Simulation summary

Formula & Symmetry & Case & Theory & Remark & Result & expt. \\
\hline
Na3Li3Zn2NiO6 & P31m & - & DFT-r2SCAN & - & spin polarisation near the Fermi level -99.99 %; largest spin moment on one atom 1.554 μB & - \\
CoPt4Cu & P4/mmm & - & DFT-r2SCAN & - & sizes of spin moments (with spin-orbit coupling, Co) 2.22 μB & - \\
Hf2TiCN2 & I4/mmm & - & DFT-PBEsol & - & calculated band gap 0.00 eV & - \\
TaNbN & P4/nmm & - & rev-vdW-DF2 & - & lowest optical phonon at the zone centre (negative if imaginary) 99.40 cm⁻¹ & - \\
Ag3Cu3Pt & Cmcm & (100) biaxial strain, ε = -0.5% & PET-OMat-S (machine-learned potential) & - & energy relative to the unstrained cell 0.300 meV/atom; mean in-plane stress, positive in tension -0.661 GPa & - \\
KCo2S2 & I4/mmm & - & DFT-HSE06 & - & calculated band gap 0.00 eV & - \\
BiGaO3 & R3c & - & DFT-HSE06 & - & calculated least direct gap 4.57 eV; calculated band gap with spin-orbit coupling 4.03 eV; density 8.89 g/cm³; energy above competing phases 74 meV/atom & - \\
In2AlBi3 & Cm & - & PET-OMAD-S (machine-learned potential) & - & energy of formation 0.07 eV/atom & - \\
ZnGa6Al12 & R-3 & - & DFT-r2SCAN & - & calculated band gap 0.00 eV & - \\
ThTe3 & Cmcm & - & r²SCAN+D4 & - & density 7.94 g/cm³; states at Fermi level 0.287 per eV per atom & ThTe3 (monoclinic, P21/m): density 7.44 g/cm³ (X-ray) \\
Mg2Ga2Te2S3 & P-3m1 & - & DFT-HSE06 & - & calculated layer band gap 2.45 eV & - \\
MnC12N4H8Se2Cl2 & P-1 & - & r²SCAN+rVV10 & - & mean Bader basin volume (Mn) 11.1 Å³; mean Bader basin volume (C) 10.1 Å³; mean Bader basin volume (N) 14.4 Å³; mean Bader basin volume (H) 6.5 Å³; mean Bader basin volume (Se) 23.3 Å³; mean Bader basin volume (Cl) 29.7 Å³ & - \\
PbTi(PO4)2 & C2/c & free carriers (electrons) & HSE06 with spin–orbit coupling & - & Seebeck coefficient at 600 K (doping 1e+18 per cm³) -776 μV/K; Seebeck coefficient at 600 K (doping 1e+19 per cm³) -577 μV/K; Seebeck coefficient at 600 K (doping 1e+20 per cm³) -379 μV/K; Seebeck coefficient at 600 K (doping 1e+21 per cm³) -181 μV/K & - \\
Y3Co3In & Cmcm & neutral yttrium on the cobalt site (YCo) (next to 1 Co), 42 atoms per supercell, pure elements as reference & DFT-r2SCAN & - & defect formation energy 1.45 eV & - \\
YCo4Al & P-6m2 & - & r²SCAN with spin–orbit coupling & - & magnetic anisotropy constant 2.13 MJ/m³; magnetic anisotropy energy 0.28 meV per magnetic atom; magnetic anisotropy field 7.2 T; magnetic hardness parameter 2.21; bound on the energy product 109 kJ/m³; spin magnetisation 0.74 T & YCo4Al (alloy, P6/mmm): saturation moment per atom 0.7 μB (4 K, magnetisation to 9 T) \\
KAg2PSeS3 & Cm & - & DFT-r2SCAN & - & electron density of states mass 0.25 m_e; effective density of conduction states at 300 K 3.1e+18 per cm³; distance to the next conduction band 1.68 eV; hole mass 0.59 m_e; hole density of states mass 0.57 m_e; effective density of valence states at 300 K 1.1e+19 per cm³ & - \\
HgP2 & P63/mmc & - & DFT-PBEsol & - & density of states within about 0.4 eV of the Fermi level 0.112 states/eV per atom & - \\
YAgSeS & P21 & p-type carriers & r²SCAN with spin–orbit coupling & - & Seebeck coefficient at 600 K (doping 1e+18 per cm³) 519 μV/K; Seebeck coefficient at 600 K (doping 1e+19 per cm³) 323 μV/K; Seebeck coefficient at 600 K (doping 1e+20 per cm³) 147 μV/K; Seebeck coefficient at 600 K (doping 1e+21 per cm³) 75 μV/K & - \\
Ca2IrPd3As4 & P-4m2 & - & DFT-r2SCAN & - & energy of formation -0.72 eV/atom & - \\
SnGe2C & R3m & (0001) biaxial strain, ε = -2% & DFT-r2SCAN & - & density of states within about 0.2 eV of the Fermi level 0.052 states/eV per atom; energy relative to the unstrained cell 11.48 meV/atom; mean in-plane stress, positive in tension -4.926 GPa & - \\
ZnFe2O4 & P3m1 & - & DFT-HSE06 & - & calculated least direct gap 2.74 eV & ZnFe2O4 (spinel, Fd-3m): smallest direct gap 2.3 eV (optical) \\
BaMg2Bi2 & P-3m1 & aluminum-on-magnesium substitution (AlMg), defect formation energy minimized over growth conditions & r²SCAN+rVV10 with HSE06 band edges & - & formation energy with Fermi level at valence band top (charge +1) -0.07 eV; formation energy with Fermi level at valence band top (charge 0) 1.04 eV & - \\
CrMnP & P-62m & - & DFT-r2SCAN & - & elastic constant (C11) 163 GPa; elastic constant (C12) 36.1 GPa; elastic constant (C13) 40.3 GPa; elastic constant (C33) 152 GPa; elastic constant (C44) 56.4 GPa & - \\
InTa2F11 & Ibam & - & DFT-r2SCAN & - & field gradient Vzz (In) 1.79 ×10²¹ V/m²; field gradient's asymmetry (In) 0.98; quadrupole coupling size (In) 33.3 MHz; highest NQR line (In) 5.10 MHz; field gradient Vzz (Ta) 47.1 ×10²¹ V/m²; field gradient's asymmetry (Ta) 0.54 & - \\
BeCuGaSe3 & Cc & - & TPSS & doubtful: it includes the strain energy of another functional's geometry & energy of formation -0.55 eV/atom & - \\
K2TiO2(O2) & C2/c & - & DFT-r2SCAN & - & volume 14.8 Å³/atom & - \\
ordered ZrGe0.5Si0.5 & P21/m & - & DFT-r2SCAN & metallic, and in good metals electrons carry most of the heat & bulk over shear modulus 1.63; longitudinal sound speed 6.29 km/s; transverse sound speed 3.65 km/s; mean sound speed 4.05 km/s; Debye temperature 459 K; minimum lattice thermal conductivity 1.1 W/(m K) & - \\
C2H3AgN3O4Re & P-1 & - & r²SCAN+rVV10 & - & density 4.33 g/cm³ & - \\
Sc2TeSe2 & Immm & - & HSE06+D3 & - & net moment 0.00 μB/atom & - \\
Ca5Si2As6 & Pbam & - & DFT-HSE06 & - & calculated band gap 0.40 eV & - \\
CeMnTeO6 & P-31c & - & r²SCAN+U & - & density 5.90 g/cm³; energy above competing phases 34 meV/atom & - \\
V2P3O10 & P21/m & - & r²SCAN+U & - & elastic constant (C46) 16.0 GPa & - \\